Reported measurements

## SiO2 (Pnnm, Z = 36, 300 K, diffraction)
Measured results
unit-cell volume: 1953 Å³

## SrV2P2H8O14 (Cc, 108 atoms per cell, diffraction)
Measured results
unit-cell volume: 1028 Å³

## B2H6RuC3O6F8 (R-3, hexagonal axes, Z = 6, diffraction)
Measured results
unit-cell volume: 1721 Å³

## C5H2ClN2S2 (P21/c, Z = 4, 293 K, diffraction)
Measured results
unit-cell volume: 692.7 Å³